Q: What does r2SCAN+SOC give for Au<sub>3</sub>Pd<sub>4</sub>Fe (P4/mmm, no. 123)?
A: The MAE density is -0.68 MJ/m³, the E<sub>MCA</sub> is -0.53 meV per magnetic atom and the spin-only magnetisation is 0.38 T.

Q: What does PET-OMAD-S (machine-learned potential) give for Cd<sub>3</sub>MgSe<sub>4</sub> (P-43m, no. 215)?
A: The speed of sound (longitudinal, polycrystalline) is 3.650 km s⁻¹, the polycrystalline shear wave velocity is 1.658 km s⁻¹ and the elastic-constant Debye temperature T<sub>D</sub> is 184.0 K.

Q: What does r2SCAN with HSE06 band edges give for interstitial Al in AlGaN<sub>2</sub> (Pmc2<sub>1</sub>, no. 26) (Δμ at the growth limit of lowest defect ΔH<sub>f</sub>) (remark: further charges may be stable)?
A: The E<sub>f</sub>(q = +3, E<sub>F</sub> = E<sub>VBM</sub>) is -0.07 eV.

Task: estimate the r²SCAN result for MgGeN<sub>2</sub> (I-42d, no. 122).
Answer: wavenumber of the lowest-lying optical phonon at the Brillouin zone centre (negative if imaginary) 259.1 cm⁻¹, average κ<sub>L</sub> at room temperature 67.16 W/m·K, κ<sub>L</sub> perpendicular to c at room temperature 66.17 W/m·K, c-axis lattice thermal conductivity at room temperature 69.13 W/m·K and lattice thermal conductivity (κ<sub>xx</sub> + κ<sub>yy</sub> + κ<sub>zz</sub>)/3 at room temperature with one isotope per element 75.21 W/m·K

Q: What does r2SCAN+U+rVV10 give for FeMnKCl<sub>6</sub> (P312, no. 149)?
A: The NN Fe–Cl separation is 2.40 angstrom, the NN Mn–Cl separation is 2.52 angstrom and the NN K–Cl separation is 3.08 angstrom.

Task: estimate the r2SCAN+rVV10 result for C<sub>15</sub>H<sub>19</sub>BBr<sub>2</sub>Fe (P-1, no. 2).
Answer: electron effective mass m* 4.40 mₑ

Q: What does r2SCAN+D4 give for orthoferrite FeTbO<sub>3</sub>?
A: The lattice constant a is 5.599 angstrom, the lattice constant b is 7.592 angstrom and the length of lattice vector c is 5.270 angstrom.
In the lab, FeTbO3 (Pnma) shows a = 5.33, b = 5.6, c = 7.65 Å (orthorhombic perovskite, single crystal, 300 K, Pbnm setting, x-ray diffraction, on the paper's own axes).

Q: What does the RPA on formation and cohesion (on r2SCAN's orbitals) give for Ba2SeO5 (I4mm)?
A: The RPA atomization energy per atom is 4.41 eV/atom.

Q: What does r²SCAN give for Cu<sub>2</sub>CoSc<sub>8</sub> (C2/m, no. 12)?
A: The shear elastic modulus is 37.3 GPa, the E-modulus is 95.3 GPa, the Poisson ratio (ν) is 0.28, the D<sub>calc</sub> is 4.12 g/cm^3, the incompressibility K is 71.3 GPa and the A^U is 0.39.

Q: What does optB88-vdW give for Si<sub>4</sub>C<sub>3</sub>Sn (Cm, no. 8)?
A: The DOS within ~0.4 eV of E<sub>F</sub> is 0.116 states/eV per atom.

Q: What does r²SCAN give for Al<sub>4</sub>Ru<sub>3</sub>Ni (Pmmm, no. 47)?
A: The volume per atom is 12.9 A^3/atom.

Task: estimate the TASK result for CaFe2O4-type In<sub>2</sub>SrO<sub>4</sub>.
Answer: computed E<sub>g</sub>^dir − E<sub>g</sub> (TASK) 0.06 eV

Task: estimate the r2SCAN+rVV10 result for AgGdBaSe<sub>2</sub>S (Cmcm, no. 63).
Answer: mean Gd spin moment together with the spin it induces in its surroundings 7 μ_B

Q: What does HSEsol+SOC give for a (001)-oriented IrSc<sub>2</sub>O<sub>6</sub> surface (P4<sub>2</sub>/mnm, no. 136) (slab thickness = 4.7 Å)?
A: The DOS within ~0.2 eV of E<sub>F</sub> is 0.247 states/eV per atom.

Task: estimate the r2SCAN+rVV10 result for Bi<sub>2</sub>In<sub>6</sub>Au (P2/m, no. 10).
Answer: 5d-projected electron count per Au site in the occupied bands 9.5, centre of gravity of the occupied Au 5d states with respect to the Fermi energy -5.54 eV, 5s-projected electron count per In site in the occupied bands 1.3, centre of gravity of the occupied In 5s states with respect to the Fermi energy -5.30 eV, 5p-projected electron count per In site in the occupied bands 1.8 and centre of gravity of the occupied In 5p states with respect to the Fermi energy -3.58 eV

Task: estimate the r2SCAN+rVV10 result for InPb<sub>2</sub>NaI<sub>6</sub> (R3, no. 146).
Answer: formation energy relative to the convex hull 54 meV/atom, cohesive energy of the solid 2.65 eV/atom, D<sub>calc</sub> 5.13 g/cm^3 and DFT+SOC formation energy -0.727 eV/atom

Q: What does HSE give for an Al-for-Si substitution in CoZrSi (P4/nmm, no. 129) (1 of 8 replaced)?
A: The DOS within ~0.4 eV of E<sub>F</sub> is 0.462 states/eV per atom.

Q: What does r2SCAN+U shifted to the HSE06 gap give for Ni<sub>2</sub>KO<sub>4</sub> (P-1, no. 2)?
A: The computed blueshift of the absorption onset from the bandgap is 0.23 eV, the lowest photon energy with direct absorption coefficient α<sub>dir</sub> ≥ 10 μm⁻¹ is 3.37 eV, the optical absorption coefficient for vertical transitions at a wavelength of 589 nm is 0.00 per μm and the theoretical maximum power conversion efficiency of a 0.5 μm thick solar cell from direct absorption is 13.2 %.

Q: What does r²SCAN give for AlNi<sub>2</sub>Y<sub>2</sub> (Immm, no. 71)?
A: The interband imaginary permittivity ε″ at 0.5 eV is 67, the interband imaginary permittivity ε″ at 0.75 eV is 44, the interband imaginary permittivity ε″ at 1 eV is 37, the interband imaginary permittivity ε″ at 1.25 eV is 27, the interband imaginary permittivity ε″ at 1.5 eV is 21 and the interband imaginary permittivity ε″ at 2 eV is 18.

Q: What does r2SCAN+SOC give for holes in the valence band of antifluorite Na<sub>2</sub>S?
A: The 600 K Seebeck coefficient when doped to 1e+18 carriers per cubic centimeter is 876 μV K⁻¹, the 600 K Seebeck coefficient when doped to 1e+19 carriers per cubic centimeter is 678 μV K⁻¹, the 600 K Seebeck coefficient when doped to 1e+20 carriers per cubic centimeter is 480 μV K⁻¹ and the 600 K Seebeck coefficient when doped to 1e+21 carriers per cubic centimeter is 284 μV K⁻¹.

Task: estimate the r²SCAN result for Ag2CeN2 (P-3m1).
Answer: lattice constant a 3.630 angstrom, length of lattice vector c 6.622 angstrom, D<sub>calc</sub> 8.434 g/cm^3, average distance from each atom to its closest neighbor 2.411 angstrom, shortest center-to-vertex distance in the N coordination polyhedron 2.398 angstrom and longest N–X distance (X = first-shell neighbor) 2.431 angstrom

Task: estimate the r²SCAN result for a (02-21)-oriented GaCr surface (R-3m, no. 166) (top layer 2 Ga, then 2 Cr).
Answer: work function φ 4.11 eV

Q: What does r²SCAN give for AuIrTi<sub>2</sub> (P4/mmm, no. 123)?
A: The reflectance at a wavelength of 450 nm is 48 %, the reflectance at a wavelength of 550 nm is 50 %, the reflectance at a wavelength of 633 nm is 52 % and the reflectance at a wavelength of 650 nm is 52 %.

Task: estimate the r²SCAN result for NaGeOsO5 (C2/c).
Answer: NN Ge–O separation 1.75 angstrom, NN Os–O separation 1.89 angstrom and NN Na–O separation 2.37 angstrom

Task: estimate the MACE-MPA-0 (machine-learned potential) result for PdCoSi<sub>2</sub> (Pmc2<sub>1</sub>, no. 26) (remark: without LO-TO splitting).
Answer: highest optical phonon frequency at Γ 359 cm⁻¹

Task: estimate the HSE result for ZnPd<sub>2</sub>Pt<sub>2</sub> (C2/m, no. 12).
Answer: DOS within ~0.4 eV of E<sub>F</sub> 0.620 states/eV per atom

Task: estimate the r²SCAN result for ZnGeP<sub>2</sub> (P-4m2, no. 115) (at T = 300 K).
Answer: lattice heat conductivity 51 W/m·K, lattice thermal conductivity κ<sub>l</sub> in the absence of isotopic disorder 58 W/m·K, lattice contribution to the thermal conductivity with 100 nm grains 15 W/m·K, thermal diffusivity of the lattice 28 mm²/s, constant-volume heat capacity 1.83 MJ/(m³ K) and mode-heat-capacity-weighted average anharmonic linewidth as a percentage of frequency 0.61
Experimentally, ZnGeP2 (chalcopyrite, I-42d) has a thermal conductivity of 0.35 W/(cm K) (single crystal).

Q: What does r2SCAN+rVV10 give for CaLiBrCl<sub>2</sub> (P2<sub>1</sub>/m, no. 11)?
A: The electron effective mass m* is 1.60 mₑ.

Q: What does r²SCAN give for Ba<sub>2</sub>PuO<sub>10</sub>P<sub>2</sub> (C2/m, no. 12)?
A: The on-site magnetic moment m_Pu is 1.64 μ_B.

Q: What does PBEsol+DMFT give for a Ni-for-Ag substitution in 2H delafossite AlAgO<sub>2</sub> (1 of 8 replaced)?
A: The long-time d-shell moment in the paramagnet (maximum over sites) is 0.976 μ_B and the largest instantaneous d-shell magnetic moment is 1.073 μ_B.

Task: estimate the r²SCAN result for Ca3Mg2 (P4/mbm).
Answer: volume-normalized absorption cross section of a small nanosphere in water (400–700 nm) 74 μm²/μm³ and volume-normalized absorption cross section of a small nanosphere in water (700–1350 nm) 2.7 μm²/μm³

Task: estimate the r2SCAN+U result for Pu<sub>7</sub>GeBr<sub>12</sub> (R-3, no. 148).
Answer: NN Pu–Ge separation 2.95 angstrom and NN Pu–Br separation 3.01 angstrom